Simulation summary

When CaCu5-type Cu₅Y is calculated with DFT (PBEsol), the incompressibility is 126 GPa.
When L12 Al₃Ho is calculated with DFT (PBE), the incompressibility is 78 GPa.
We ran rev-vdW-DF2 on ordered GeS₀.₅Te₀.₅ in R3m, no. 160 (under biaxial strain of +0.5% in the (0001) plane) and found that its incompressibility is 39 GPa.
In experiments on Al2Cu (I4/mcm), the bulk modulus is 117 GPa (powder, equation of state fit). When theta-Al₂Cu in I4/mcm, no. 140 is calculated with DFT (PBEsol), the incompressibility is 109 GPa.
When CN₂Zr₃ in P-3m1, no. 164 is calculated with PET-MAD-S 1.6 (machine-learned potential), the incompressibility is 215 GPa.
When HfN₂Sc in P4/mmm, no. 123 is calculated with DFT (PBEsol), the incompressibility is 257 GPa.
When CaP₂Rh₂ in I4/mmm, no. 139 is calculated with PET-OMAD-S (machine-learned potential), the incompressibility is 140 GPa.
When ordered Zn₀.₅Cd₀.₅Se₀.₅Te₀.₅ in Pmm2, no. 25 is calculated with PET-OMAD-S (machine-learned potential), the incompressibility is 49 GPa.
Experiment gives CsBr (Pm-3m) a bulk modulus of 15.7 GPa (B2 (CsCl-type)). We ran DFT (PBEsol) on B2 cesium bromide and found that its incompressibility is 16 GPa.
Measurements on Au2S (Pn-3m) find a bulk modulus of 18.6 GPa (cubic cuprite-type, powder, 300 K, diamond-anvil cell synchrotron XRD). When gold(I) sulfide in Pn-3m, no. 224 is calculated with PET-MAD-S 1.6 (machine-learned potential), the incompressibility is 69 GPa.
We ran r2SCAN+rVV10 on BiLiSr in F-43m, no. 216 and found that its incompressibility is 26 GPa.
Experiment gives AlP (F-43m) at ambient pressure a bulk modulus of 95 GPa. When zinc-blende aluminum phosphide in F-43m, no. 216 (3 GPa) is calculated with DFT (PBEsol), the incompressibility is 99 GPa.